First-principles data

## CaNi₅Zn₇ (Imm2)
DFT-r2SCAN results
wavelength of the reflectance dip: 480 nm
reflectivity at the dip wavelength: 53 %

## Mn₂CoAl (F4̄3m), (110)-plane biaxial strain: -1.5%
r²SCAN+rVV10 results
computed bandgap: 0.00 eV

## tetragonal spinel LiZnNbO₄ (P4₃22)
r²SCAN+rVV10 results
unit cell dimension a: 6.056 angstrom
c-axis length: 8.318 angstrom
experimental value: a = 6.08, c = 8.399 Å (diffraction)

## Y₄MgAg₅ (P4/mmm)
DFT-r2SCAN results
D(EF): 0.59 per eV per atom

## Rb2Cu9CdV6O26 (Pm)
r²SCAN+U results
remark: the magnetic order is undecided
maximum local moment m_max: 0.73 Bohr magnetons
Js: 0.02 T
ferromagnetic stabilization energy relative to the lowest competing magnetic order: -8 meV per magnetic atom

## delta-Ni₂Al₃
DFT-r2SCAN results
average on-site harmonic force constant for nickel: 165 N/m
average on-site harmonic force constant for aluminum: 144 N/m

## Mg₂HgZnSe₄ (I4̄2m)
DFT-r2SCAN results
ordinary index of refraction no (E ⊥ c): 2.465
refractive index for light polarized along the c axis: 2.375

## Cs3H2I (P-3m1)
r²SCAN+rVV10 results
energy above the convex hull: 46 meV/atom
atomisation energy per atom: 2.16 eV/atom
crystal density: 3.77 g/cm3
formation energy per atom including spin-orbit coupling: -0.751 eV/atom